Calculated properties

BaCa2MgSi2O8 in P-3, no. 147, N dopant on an O site, site 6g at 0.12 0.35 0.68 by r²SCAN with HSE06 band edges → zero phonon line (electron capture at charge 0) 4.34 eV, relaxation energy (electron capture at charge 0) 1.28 eV, mean phonon energy (electron capture at charge 0) 73 meV, lower bound on the Huang Rhys factor (electron capture at charge 0) 17.7, emission peak if radiative (electron capture at charge 0) 3.06 eV
MnH2F6 in C2/c, no. 15 by r²SCAN+U+rVV10 shifted to the HSE06 gap → refractive index at 589 nm (at 38° from a) 1.54, refractive index at 589 nm (along b) 1.60, refractive index at 589 nm (at 30° from c) 1.63
SrRhZn in Imma, no. 74 by GGA-PBEsol → volume 19.0 Å³ per atom
BS in P-3m1 by r²SCAN+rVV10 → bulk over shear modulus 1.39, longitudinal sound speed 6.64 km/s, transverse sound speed 4.03 km/s, mean sound speed 4.45 km/s, Debye temperature 551 K, minimum lattice thermal conductivity 1.4 W/(m K)
CeW2Si2C in P4/mmm, no. 123 by r²SCAN → plasma frequency 2.83 eV, rms Fermi velocity 3.54 ×10⁵ m/s, resistivity times mean free path 23.2 ×10⁻¹⁶ Ω m², lowest plasma frequency 2.67 eV, highest plasma frequency 2.90 eV, resistivity times mean free path along best axis 21.6 ×10⁻¹⁶ Ω m²
Sc6As3P2Se in C2/m, no. 12 by r²SCAN → nearest neighbours (Sc–P) 2.66 Å, nearest neighbours (Sc–As) 2.67 Å, nearest neighbours (Sc–Se) 2.76 Å
In6WO12 in R-3, no. 148 by r²SCAN → volume 12.3 Å³ per atom [experiment: volume 12.19 Å³/atom (diffraction)]
ScCd3 in P63/mmc, no. 194 by r²SCAN → states at the Fermi level per eV per atom of its element (Sc 3d) 1.49, states at the Fermi level per eV per atom of its element (Cd 4d) 0.012
K4LiSn2N3 in P212121, no. 19 by r²SCAN → density 2.67 g/cm³, energy above competing phases 46 meV/atom, cohesive energy 2.83 eV/atom
Ca2Ni4AlSi3 in P-4m2, no. 115 by r²SCAN → field gradient Vzz (Ca) 1.20 ×10²¹ V/m², field gradient's asymmetry (Ca) 0.43, quadrupole coupling size (Ca) 1.18 MHz, highest NQR line (Ca) 0.248 MHz, field gradient Vzz (Al) -1.15 ×10²¹ V/m², field gradient's asymmetry (Al) 0.00
SrRhC2 in P41, no. 76 by r²SCAN → interband ε2 (3 eV) 9.4, interband ε2 (5 eV) 4.4
TaNbS4 in P-6m2, no. 187 by vdW-DF-cx → volume 19.0 Å³ per atom
Ca2VN3 in C2/c, (010) surface by r²SCAN (remark: on (010), nearest to Ca and N) → barrier to splitting adsorbed NH3 in r2SCAN 0.20 eV, transition-state energy for splitting NH3 in r2SCAN -0.6 eV, energy of NH3's fragments side by side in r2SCAN -1.45 eV
RbAu2PS4 in I222 by r²SCAN+rVV10 → field gradient Vzz (Rb) 2.17 ×10²¹ V/m², field gradient's asymmetry (Rb) 0.80, quadrupole coupling size (Rb) 7.01 MHz, highest NQR line (Rb) 3.86 MHz, field gradient Vzz (P) -0.67 ×10²¹ V/m², field gradient's asymmetry (P) 0.02
Li2NpF8 in I4/mmm by r²SCAN+U → energy above hull 145 meV/atom, density 5.00 g/cm³
cubic nickel diselenide by r²SCAN → rms displacement along one axis at 0 K (Ni) 0.044 Å, rms displacement along one axis at 0 K (Se) 0.039 Å